Computed values

With PBEsol, we obtain for Cu2O [Pn-3m] (+1% biaxial strain in the (001) plane, other dimensions held) an electron effective mass m* of 0.93 mₑ. As measured, unstrained Cu2O (cuprite, Pn-3m) has an electron mass of 0.99 m_e.
With PBE, we obtain for monoclinic Ga2S3 [Cc] a calculated Eg of 1.58 eV. Experimentally, it has a band gap of 2.8 eV.
Calculations on InGeSe3 [R-3] with r2SCAN+rVV10 yield a ΔHf of -0.52 eV/atom.
With PBE, we obtain for Nb2BC [Cmcm] a V/N of 11.6 A^3/atom.
Calculations on AgHgAuS2 [C2/c] with r2SCAN yield a net spin moment of 0.00 μ_B/atom.
With PBEsol, we obtain for TiS [P-6m2] a cell parameter a of 3.222 Å, a unit-cell parameter c of 3.186 Å, a ρ of 4.635 g/cm³ and an average nearest-neighbor distance of 2.449 Å. In experiments on TiS (P-6m2), a = 3.287, c = 3.21 Å (powder). In experiments on TiS (P63/mmc), the density is 4.57 g/cm³ (x-ray).
Calculations on 1T-zirconium diselenide with r2SCAN+rVV10 yield a V/N of 25.6 A^3/atom.
Calculations on MnTlAs [P4/nmm] with r2SCAN yield a highest magnetic moment on any atom of 3.89 Bohr magnetons, a saturation magnetisation μ_0M_s of 0.00 T, a magnitude of the spin polarisation of the Fermi-level density of states of 0.0 % and an energy by which FM order is favored over the best competing order of -362.1 meV per magnetic atom.
Calculations on Ta [Im-3m] (at 3 GPa) with optB88-vdW yield an average DOS within approximately ±0.2 eV of the Fermi level of 1.350 states/eV per atom, an average Fermi velocity of 5.987 10⁵ m/s, a Drude plasma energy ħω_p averaged over directions of 9.023 eV and a ⟨ρλ⟩ (orientational average) of 4.132 10⁻¹⁶ Ω m². Measurements on Ta (Im-3m) at ambient pressure find a plasma energy of 7.2 eV (295 K, Drude fit).
Calculations on AcPtAl [P213] (compare: elements) with RPBE yield a GGA-RPBE energy gap of 0.00 eV.
Calculations on LuPt2Ga2 [I4/mmm] with r2SCAN yield a spectral width of the hyperbolic region of 0.00 eV, a chroma of 34, a lightness L* of 82, an a* (redness/greenness) of 2, a CIELAB yellow-blue coordinate b* of 34 and a lowest principal plasma energy of 6.12 eV.
Calculations on K2(N3)I [P4/mbm] with r2SCAN yield a clamped-ion dielectric permittivity ε(∞) of 2.76, a lowest zone-center optical phonon frequency of 46 1/cm and a frequency of the highest optical mode at the Γ point (LO–TO splitting included) of 2139 1/cm.
Calculations on EuFe2Os2B4 [P-4] with PBE yield a highest magnetic moment on any atom of 6.50 Bohr magnetons, a saturation magnetisation μ_0M_s of 0.54 T, a magnitude of the spin polarisation of the Fermi-level density of states of 65 % and an energy by which FM order is favored over the best competing order of -52 meV per magnetic atom.
Calculations on ThPo [P-6m2] with PBEsol yield a ΔHf of -0.71 eV/atom.
With PET-MAD-S 1.6 (machine-learned potential), we obtain for NiAs-type PtSb [P63/mmc] a lowest zone-center optical phonon frequency (negative if imaginary) of 50.34 1/cm.
With PBEsol, we obtain for CsCl-type ruthenium aluminide a V/N of 13.2 A^3/atom. When it is measured, the volume is 13.39 Å³/atom (diffraction).